Computed values

Sm7Mo7O30 (P-1) was studied in r2SCAN+U (remark: 4f moments left out; the magnetic order is undecided), where its maximum local moment m_max equals 1.81 Bohr magnetons, its μ0M equals 0.06 T and its energetic preference for ferromagnetism over the lowest-lying alternative ordering equals 0.0 meV per magnetic atom.
MnAl3Ge (F-43m) was studied in r2SCAN (remark: the magnetic order is undecided), where its maximum local moment m_max equals 2.66 Bohr magnetons, its μ0M equals 0.13 T, its magnitude of the spin polarization at the Fermi level equals 19 % and its energetic preference for ferromagnetism over the lowest-lying alternative ordering equals -13 meV per magnetic atom.
Within r2SCAN+U, Ag2Zn2Fe(PO4)3 (P2_1) is found to have a maximum local moment m_max of 3.80 Bohr magnetons, a μ0M of 0.00 T and an energetic preference for ferromagnetism over the lowest-lying alternative ordering of -1 meV per magnetic atom.
Ni6O7 (P-1) was studied in HSE06, where its maximum local moment m_max equals 1.69 Bohr magnetons, its μ0M equals 0.00 T and its energetic preference for ferromagnetism over the lowest-lying alternative ordering equals -59 meV per magnetic atom.
Within r2SCAN, Sc5MgCo4 (P4/mmm) is found to have a maximum local moment m_max of 1.28 Bohr magnetons, a μ0M of 0.10 T, a magnitude of the spin polarization at the Fermi level of 38 % and an energetic preference for ferromagnetism over the lowest-lying alternative ordering of 6 meV per magnetic atom.
PrMn2Si2 (I4/mmm) was studied in r2SCAN (remark: 4f moments left out), where its maximum local moment m_max equals 3.46 Bohr magnetons, its μ0M equals 0.00 T, its magnitude of the spin polarization at the Fermi level equals 0.00 % and its energetic preference for ferromagnetism over the lowest-lying alternative ordering equals -89 meV per magnetic atom.
Within r2SCAN, PdO2 (P4_2/mnm) (remark: the magnetic order is undecided) is found to have a maximum local moment m_max of 0.05 Bohr magnetons, a μ0M of 0.05 T, a magnitude of the spin polarization at the Fermi level of 29 % and an energetic preference for ferromagnetism over the lowest-lying alternative ordering of 0.0 meV per magnetic atom.
La2NiMnO6 (P2_1/m) was studied in r2SCAN+U, where its maximum local moment m_max equals 2.70 Bohr magnetons, its μ0M equals 0.00 T and its energetic preference for ferromagnetism over the lowest-lying alternative ordering equals -7 meV per magnetic atom. In the lab, La2NiMnO6 (P21/c) shows a saturation moment per atom of 0.42 μB (polycrystal, magnetization at 5 K). In the lab, La2NiMnO6 (double perovskite) shows an ordered moment of 3 μB (ceramic, for Mn, neutron diffraction).
Fe2SBr2 (Pnma) was studied in r2SCAN+rVV10, where its maximum local moment m_max equals 3.37 Bohr magnetons, its μ0M equals 0.00 T and its energetic preference for ferromagnetism over the lowest-lying alternative ordering equals -98 meV per magnetic atom.
Tl2MnSnTe4 (I-42m) was studied in r2SCAN+rVV10, where its maximum local moment m_max equals 4.39 Bohr magnetons, its μ0M equals 0.00 T and its energetic preference for ferromagnetism over the lowest-lying alternative ordering equals -17 meV per magnetic atom.
Within r2SCAN, Fe5Pt3 (Cmmm) is found to have a maximum local moment m_max of 3.22 Bohr magnetons, a μ0M of 1.77 T, a magnitude of the spin polarization at the Fermi level of 54 % and an energetic preference for ferromagnetism over the lowest-lying alternative ordering of 91 meV per magnetic atom.
VAl (P4/mmm) was studied in r2SCAN, where its maximum local moment m_max equals 1.74 Bohr magnetons, its μ0M equals 0.00 T, its magnitude of the spin polarization at the Fermi level equals 0.00 % and its energetic preference for ferromagnetism over the lowest-lying alternative ordering equals -45 meV per magnetic atom.
Nb4CrSi3 (I4/mcm) was studied in r2SCAN, where its maximum local moment m_max equals 2.49 Bohr magnetons, its μ0M equals 0.00 T, its magnitude of the spin polarization at the Fermi level equals 0.00 % and its energetic preference for ferromagnetism over the lowest-lying alternative ordering equals -288 meV per magnetic atom.
NbMoO4 (P-42_1m) was studied in HSE06, where its maximum local moment m_max equals 1.60 Bohr magnetons, its μ0M equals 0.00 T and its energetic preference for ferromagnetism over the lowest-lying alternative ordering equals -24 meV per magnetic atom.
Ti2MoCr (R-3m) was studied in r2SCAN, where its maximum local moment m_max equals 2.89 Bohr magnetons, its μ0M equals 0.00 T and its magnitude of the spin polarization at the Fermi level equals 0.00 %.
Within HSE06, MgNi4MnO7 (C2/m) (remark: the magnetic order is undecided) is found to have a maximum local moment m_max of 2.69 Bohr magnetons, a μ0M of 0.28 T and an energetic preference for ferromagnetism over the lowest-lying alternative ordering of -69.1 meV per magnetic atom.
Within r2SCAN+rVV10, CrRuTe3 (Pm) (remark: the magnetic order is undecided) is found to have a maximum local moment m_max of 3.61 Bohr magnetons, a μ0M of 0.34 T, a magnitude of the spin polarization at the Fermi level of 59 % and an energetic preference for ferromagnetism over the lowest-lying alternative ordering of 0.0 meV per magnetic atom.
Within r2SCAN+U+rVV10, PbTiO2 (I-4m2) (remark: the magnetic order is undecided) is found to have a maximum local moment m_max of 0.25 Bohr magnetons, a μ0M of 0.06 T, a magnitude of the spin polarization at the Fermi level of 49 % and an energetic preference for ferromagnetism over the lowest-lying alternative ordering of 0.0 meV per magnetic atom.
Y16VRh15 (Fm-3m) was studied in r2SCAN, where its maximum local moment m_max equals 2.88 Bohr magnetons, its μ0M equals 0.00 T, its magnitude of the spin polarization at the Fermi level equals 0.00 % and its energetic preference for ferromagnetism over the lowest-lying alternative ordering equals -59 meV per magnetic atom.
Within r2SCAN, LiFe6Ge5 (R-3m) is found to have a maximum local moment m_max of 2.54 Bohr magnetons, a μ0M of 0.01 T, a magnitude of the spin polarization at the Fermi level of 10 % and an energetic preference for ferromagnetism over the lowest-lying alternative ordering of -33 meV per magnetic atom.
MgNiO2 (Fd-3m) was studied in r2SCAN+U, where its maximum local moment m_max equals 1.70 Bohr magnetons, its μ0M equals 0.63 T and its energetic preference for ferromagnetism over the lowest-lying alternative ordering equals 1 meV per magnetic atom.
Within r2SCAN, Mn3CoGa2 (Cmmm) is found to have a maximum local moment m_max of 3.58 Bohr magnetons, a μ0M of 1.76 T, a magnitude of the spin polarization at the Fermi level of 8 % and an energetic preference for ferromagnetism over the lowest-lying alternative ordering of 43.1 meV per magnetic atom.
Within SCAN, KBa3Ti4H4O8 (P4/mmm) is found to have a maximum local moment m_max of 0.49 Bohr magnetons, a μ0M of 0.00 T, a magnitude of the spin polarization at the Fermi level of 0.00 % and an energetic preference for ferromagnetism over the lowest-lying alternative ordering of -16 meV per magnetic atom.
Lu4FeSbO10 (Pm) was studied in r2SCAN+U, where its maximum local moment m_max equals 3.87 Bohr magnetons, its μ0M equals 0.00 T and its energetic preference for ferromagnetism over the lowest-lying alternative ordering equals -129 meV per magnetic atom.